Calculated properties

| compound | space group | case | measured | method | average volume per atom [Å3/atom] |
|---|---|---|---|---|---|
| Ge1 Li3 | Fm-3m | - | - | DFT (r2SCAN) | 14.9 |
| RbCoGe2O6 | R3 | - | - | r2SCAN+rVV10 | 14.1 |
| SrAlCH | P3m1 | - | - | DFT (r2SCAN) | 14.0 |
| defect chalcopyrite mercury indium selenide | - | - | volume 28.00 Å³/atom (diffraction) | DFT (PBE) | 30.4 |
| CoPtBe2 | Fm-3m | - | - | DFT (r2SCAN) | 10.1 |
| LiGe4P3 | Amm2 | - | - | DFT (PBE) | 21.6 |
| Br6 In3 Li1 | P2₁/c | - | - | r2SCAN+rVV10 | 29.1 |
| distrontium silicate | Pnma | - | - | DFT (r2SCAN) | 16.0 |
| olivine-type Mg₂SiS₄ | - | - | - | DFT (r2SCAN) | 20.0 |
| YPt2 | Cmcm | no spin | YPt2 (Fd-3m): volume 18.34 Å³/atom (diffraction) | DFT (r2SCAN) | 19.2 |
| Al3 C3 Sc1 | P6₃/mmc | +1% [0001] uniaxial strain | unstrained Al3 C3 Sc1 (P63/mmc): volume 11.68 Å³/atom (diffraction) | DFT (LDA) | 11.2 |
| Ge1 H1 La1 | Cmcm | - | - | DFT (r2SCAN) | 18.6 |
| Cl7 Hf2 | C2 | - | - | r2SCAN+rVV10 | 29.6 |
| Ga3 N1 P2 | Cmc2₁ | - | - | PET-OMat-S (machine-learned potential) | 17.3 |
| Ba1 Zn2 | Imma | - | - | DFT (PBE) | 26.6 |
| Cl3 In1 Mn1 | Pm-3m | - | - | DFT (r2SCAN) | 25.0 |
| gallium(III) antimonide-I | - | under biaxial strain of +2% in the (001) plane | - | DFT (PBE) | 31.0 |
| Ac1 Bi1 Pd2 | Fm-3m | - | - | DFT (r2SCAN) | 23.9 |
| ordered Sc₀.₅In₀.₅N | P-4m2 | under biaxial strain of -2% in the (001) plane | - | DFT (PBEsol) | 14.6 |
| Mo1 N3 Nb2 | P-6m2 | - | - | DFT (r2SCAN) | 10.6 |
| SmPdSb | P63mc | - | - | DFT (PBE) | 23.6 |
| Ca2N | R-3m | - | volume 24.02 Å³/atom (298 K, diffraction) | DFT (PBEsol) | 23.2 |
| As1 C1 Hf1 Ti1 | P4/mmm | - | - | DFT (r2SCAN) | 15.4 |
| Ge3Si | P-4m2 | +3% biaxial strain in the (001) plane | - | MACE-MPA-0 (machine-learned potential) | 23.1 |
| AgIBr | P-1 | - | - | vdW-DF3-opt2 | 30.3 |
| Cu3 O12 Ra4 Te1 | C2/m | - | - | DFT (r2SCAN) | 14.2 |
| ScAlNAs | P3m1 | - | - | DFT (PBEsol) | 17.8 |
| Al1 C2 Na1 O6 | R-3 | - | - | r2SCAN+rVV10 | 9.5 |
| Ca1 Hg1 Pb6 | Fm-3m | - | - | DFT (r2SCAN) | 29.7 |
| rubidium hexafluoroantimonate | Fm-3m | - | - | DFT (PBE) | 27.0 |
| Al1 B1 N2 | Cm | under biaxial strain of -0.5% in the (001) plane | - | DFT (LDA) | 8.7 |
| WC-type tantalum mononitride | - | under biaxial strain of -1.2% in the (0001) plane | unstrained TaN (P-6m2): volume 10.78 Å³/atom (diffraction) | DFT (PBEsol) | 10.4 |